Simulation summary

an estimate of Ce³⁺'s light (PBEsol ΔSCF and a learned potential's force constants) gives GdLuO3 in R-3, rhombohedral an estimated ΔE_Stokes(Ce³⁺) of 0.51 eV and an estimated PL linewidth of each Ce(III) doublet component at T = 300 K of 294 meV.
r2SCAN+D4 gives C6H6In2F2O4 in P-1 a computed band-gap energy of 3.56 eV.
r2SCAN+rVV10 gives wurtzite CdTe a compression modulus of 42 GPa. As measured, CdTe (cubic, F-43m) has a bulk modulus of 42.4 GPa (298 K).
DFT-r2SCAN predicts that HLi4N in I41/a, tetragonal has a computed Eg^dir of 2.85 eV.
LDA (VWN) predicts that PdAg3 in I4/mmm (remark: doubtful) has a mean Fermi velocity ⟨vF⟩ of 10.10 10⁵ m/s.
r2SCAN with spin–orbit coupling predicts that holes in AlPSi in R3m, rhombohedral has a Seebeck coefficient at 900 K and a carrier concentration of 1e+18 cm⁻³ of 642 μV K⁻¹, a Seebeck coefficient at 900 K and a carrier concentration of 1e+19 cm⁻³ of 448 μV K⁻¹, a Seebeck coefficient at 900 K and a carrier concentration of 1e+20 cm⁻³ of 254 μV K⁻¹ and a Seebeck coefficient at 900 K and a carrier concentration of 1e+21 cm⁻³ of 92 μV K⁻¹.
r2SCAN+rVV10 predicts that C20H44N4NiO4P2S4 in P-1, triclinic has an energy above the hull (EAH) of 119 meV/atom, an atomisation energy per atom of 4.25 eV/atom and a ρ of 1.40 g/cm3.
r2SCAN+rVV10 predicts that AuGaTe2 in I-42d, tetragonal has a bulk modulus divided by modulus of rigidity of 2.72, a longitudinal sound velocity of 3.40 km/s, a transverse sound velocity of 1.69 km/s, a Debye velocity of 1.90 km/s, a Debye temperature of 183 K and a κph,min of 0.39 W/mK.